Benchmark for AlB2-type TaB2

Formation energy: calculated: DFT (r2SCAN) -0.679 eV/atom; LAK -0.651 eV/atom; DFT (PBE) -0.653 eV/atom; PBE+D3 -0.724 eV/atom; PET-OMATPES (a learned potential that was trained on r2SCAN), at its own relaxed structure and not DFT's -0.677 eV/atom; DFT (LDA) -0.719 eV/atom; r2SCAN+rVV10 -0.698 eV/atom; DFT (PBEsol) -0.713 eV/atom; r2SCAN+rVV10, corrected for spin-orbit coupling -0.691 eV/atom; hybrid DFT (HSE06) -0.723 eV/atom; PBE0 -0.721 eV/atom; revPBE+D3 -0.779 eV/atom; MACE-MPA-0 (a learned potential that was trained on PBE), at its own relaxed structure and not DFT's -0.673 eV/atom; r2SCAN0 -0.739 eV/atom | experiment: -52 kcal/mol, or -0.752 eV/atom (formation enthalpy, hexagonal)
Volume: calculated: HSE06+D3 8.78 Å³/atom; TM 9.057 Å³/atom; hybrid DFT (HSE06) 9.067 Å³/atom; PET-OMAD-S (machine-learned potential) 9.034 Å³/atom; MACE-MPA-0 (a learned potential that was trained on PBE), at its own relaxed structure and not DFT's 9.22 Å³/atom; DFT (LDA) 8.85 Å³/atom; revPBE+D3 8.88 Å³/atom; PET-MAD (a learned potential that was trained on r2SCAN), at its own relaxed structure and not DFT's 9.12 Å³/atom; BEEF-vdW 9.227 Å³/atom; rSCAN 9.126 Å³/atom; WC 9.079 Å³/atom; DFT (PBE) 9.222 Å³/atom; DFT (r2SCAN) 9.114 Å³/atom; MS1 9.071 Å³/atom | experiment: 8.81 Å³/atom (diffraction)
Young's modulus: calculated: revTPSS 528 GPa; LAK 494 GPa; PBE+D3 523 GPa; DFT (r2SCAN) 507 GPa; SevenNet-0 (machine-learned potential) 262.1 GPa; r2SCAN+rVV10 516 GPa; DFT (PBE) 484 GPa; AM05 535 GPa; PBE0 541 GPa; PET-OMat-S (machine-learned potential) 489.3 GPa; hybrid DFT (HSE06) 531.2 GPa; revPBE 469 GPa; optB88-vdW 459 GPa; DFT (LDA) 544 GPa | experiment: 551 GPa
Resistivity at 300 K: calculated: DFT (PBEsol) 9.521 μΩ cm; DFT (r2SCAN) 11.7 μΩ cm; PBEsol with spin–orbit coupling 10 μΩ cm | experiment: 33 μΩ cm (AlB2 type)
Density: calculated: DFT (PBE) 12.15 g/cm³; revTPSS 12.43 g/cm³; optB86b-vdW 12.23 g/cm³; r2SCAN+rVV10 12.34 g/cm³; DFT (PBEsol) 12.42 g/cm³; DFT (r2SCAN) 12.3 g/cm³; DFT (LDA) 12.67 g/cm³ | experiment: 12.6 g/cm³ (AlB2 type, X-ray)
Lattice constant a: calculated: LAK 3.096 Å; BLYP 3.104 Å; DFT (PBEsol) 3.087 Å; DFT (PBE) 3.1 Å; r2SCAN+D4 3.086 Å; optB88-vdW 3.094 Å; vdW-DF3-opt2 3.09 Å; hybrid DFT (HSE06) 3.076 Å; PBE0 3.093 Å; vdW-DF2 3.101 Å; DFT (r2SCAN) 3.091 Å; r2SCAN+rVV10 3.087 Å; HSEsol 3.081 Å; DFT (LDA) 3.065 Å | experiment: 3.078 Å (AlB2 type); 3.098 Å (AlB2 type); 3.088 Å (AlB2 type, X-ray diffraction)
Debye temperature: calculated: LAK 636 K; MACE-MPA-0 (machine-learned potential) 665.8 K; DFT (r2SCAN) 649.4 K; DFT (PBE) 638.1 K; RPBE 618 K; DFT (LDA) 664 K; revPBE+D3 666 K; PET-MAD-S 1.6 (machine-learned potential) 633.8 K; revTPSS 657 K; hybrid DFT (HSE06) 661.5 K; r2SCAN+D4 652 K; PBE0 668 K; DFT (PBEsol) 658 K; vdW-DF2 554 K | experiment: 452 K (calorimetric, low-temperature heat capacity)
Shear modulus: calculated: hybrid DFT (HSE06) 216.5 GPa; rev-vdW-DF2 197 GPa; vdW-DF2 150 GPa; PBE0 221 GPa; r2SCAN+rVV10 209 GPa; MACE-MPA-0 (machine-learned potential) 221.8 GPa; r2SCANh 217 GPa; DFT (LDA) 221 GPa; DFT (r2SCAN) 206 GPa; PBE+D3 213 GPa; optB86b-vdW 196 GPa; DFT (PBEsol) 214.4 GPa; LAK 200 GPa; vdW-DF-cx 202 GPa | experiment: 228 GPa (powder)
Lattice thermal conductivity at 300 K: calculated: DFT (r2SCAN) 51 W/(m K) | experiment: 10.9 W/(m K) (thermal conductivity, highest literature value, may be lowered by porosity and impurities)
Heat capacity at 300 K: calculated: PBEsol, quasi-harmonic to first order, at constant pressure 51 J/(K mol TaB2); PET-OMAD-S (machine-learned potential) 51 J/(K mol TaB2); DFT (PBEsol) 50.34 J/(K mol TaB2); DFT (r2SCAN) 51.3 J/(K mol TaB2); r2SCAN, quasi-harmonic to first order, at constant pressure, with the electrons' part, if any 51 J/(K mol TaB2) | experiment: 48.12 J/(mol K) (heat capacity, 298.15 K)